Calculated properties

crystal & symmetry & functional & energy above hull [meV/atom] & cohesive energy [eV/atom] & states at Fermi level [per eV per atom] & unenhanced Sommerfeld coefficient [mJ/(mol K²)] & density [g/cm³] & formation energy with spin-orbit coupling [eV/atom] & expt. \\
\hline
La1 Pd2 Sb2 & I4/mmm & r²SCAN & 39 & 4.36 & 0.31 & 3.70 & 8.56 & -0.910 & La1 Pd2 Sb2 (P4/nmm): Sommerfeld coefficient = 6.9 mJ/(mol K²) (from the heat capacity) \\
Ag1 Au1 La6 & I4/mmm & r²SCAN & 7 & 4.03 & 0.92 & 17.36 & 7.19 & -0.303 & - \\